Simulation summary

DFT-HSE06 run on BPO₄ in F4̄3m, No. 216 finished: theoretical band gap = 7.76 eV
DFT-HSE06 run on rubidium potassium mercury fluoride (RbKHgF₆) in P3m1, No. 156 finished: theoretical band gap = 2.44 eV
GFN1-xTB (tight binding) run on tungsten niobium selenide (WNb₃Se₈) in P6̄m2, No. 187 finished: theoretical band gap = 0.00 eV
mBEEF run on antiperovskite Ti₃AlC finished: theoretical band gap = 0.00 eV
DD-PBE0 run on C6H11NO5 in P1, at 1 GPa finished: theoretical band gap = 8.83 eV
DFT-r2SCAN run on intermetallic W₅Ag₃ in Immm, No. 71 finished: theoretical band gap = 0.00 eV
r2SCAN+D3(BJ)-ATM run on delafossite ScCuO₂ in R3̄m, No. 166, (112̄0) facet, 4.8 Å film finished: theoretical band gap = 2.32 eV; vs observed: bulk ScCuO2 (3-layer polytype, R-3m): optical gap = 3.88 eV (powder, UV-vis absorption spectra)
DFT-PBEsol run on strontium scandium oxide (Sr₂Sc₂O₅) in P4/mmm, No. 123, -2.25% biaxial strain in the (100) plane, other dimensions held finished: theoretical band gap = 2.10 eV
DFT-HSE06 run on CH₇N₇O₄ in Pc, No. 7 finished: theoretical band gap = 3.66 eV
DFT-r2SCAN run on calcium iron iridium germanide (CaFeIrGe₂) in I4̄m2, No. 119 finished: theoretical band gap = 0.00 eV
DFT-HSE06 run on GaAl2Te3 in C2/m finished: theoretical band gap = 1.95 eV
DFT-HSE06 run on Sc₄Ge₄NO₂F₂₇ in P1, No. 1 finished: theoretical band gap = 2.74 eV
DFT-r2SCAN run on Mg5PdPb in P4/mmm finished: theoretical band gap = 0.00 eV
DFT-r2SCAN run on LiAl₁₆Te₈S₁₆ in Cm, No. 8 finished: theoretical band gap = 0.63 eV
GW (G₀W₀@PBE) run on trigonal Na₃InCl₆, (0001) facet, 6.2 Å film finished: theoretical band gap = 7.56 eV
DFT-HSE06 run on beryllium phosphide (Be₃P₂) in P2₁3, No. 198 finished: theoretical band gap = 1.66 eV
DFT-r2SCAN run on niobium molybdenum nitride (Nb₃MoN₄) in P6̄m2, No. 187, +1.5% biaxial strain in the (0001) plane finished: theoretical band gap = 0.00 eV
DFT-r2SCAN run on intermetallic Ru₅Ni₂ in R3̄m, No. 166, (0001) facet, 14.8 Å film finished: theoretical band gap = 0.00 eV
r2SCAN+D3(BJ) run on C₁₂H₁₄Ru in P2₁2₁2₁, No. 19, at 1.5 GPa finished: theoretical band gap = 3.23 eV
DFT-r2SCAN run on intermetallic CoPt₆Ga in P4/mmm, No. 123 finished: theoretical band gap = 0.00 eV
DFT-r2SCAN run on lanthanum gadolinium selenide (La₆GdSe₈) in Fm3̄m, No. 225, -3.6% biaxial strain in the (001) plane, other dimensions held finished: theoretical band gap = 0.00 eV
PBEsol+U run on PbVO₂H in P4/mmm, No. 123 finished: theoretical band gap = 0.83 eV
DFT-HSE06 run on lithium aluminum sulfide (LiAlS₂) in P4̄m2, No. 115 finished: theoretical band gap = 4.33 eV
DFT-HSE06 run on C₁₄H₈Mn₂MoN₁₂ in P1̄, No. 2 finished: theoretical band gap = 3.36 eV
DFT-HSE06 run on zinc tantalum nitride (Zn₂TaN₃) in Cmc2₁, No. 36 finished: theoretical band gap = 3.52 eV; vs observed: Zn2TaN3 (alloy, P63mc): band gap = 2.4 eV (film, UV-Vis absorption)
HSEsol run on cesium rubidium telluride (Cs₂RbTe₃) in C2/m, No. 12 finished: theoretical band gap = 0.00 eV
DFT-HSE06 run on Cs₂Pd(NO₂)₂Cl₂ in P1̄, No. 2 finished: theoretical band gap = 4.01 eV
vdW-DF-C09 run on intermetallic Y₄CuZn in P4/mmm, No. 123 finished: theoretical band gap = 0.00 eV
r2SCAN+rVV10 run on calcium tin selenide (Ca₃SnSe₄) in Cmmm, No. 65 finished: theoretical band gap = 1.95 eV
DFT-HSE06 run on Co2Ni8Pd in C2/m finished: theoretical band gap = 0.00 eV
DFT-HSE06 run on wurtzite ZnTe finished: theoretical band gap = 2.35 eV; vs observed: ZnTe (P63mc): band gap = 2.3 eV (nanostructure, micro-photoluminescence of single nanowires at room temperature)
PBEsol+D3(BJ) run on potassium silver copper telluride (K₂AgCuTe₂) in P6̄m2, No. 187 (remark: doubtful: it relaxed to a cell whose proportions differ from the given one's by over 8%) finished: theoretical band gap = 0.83 eV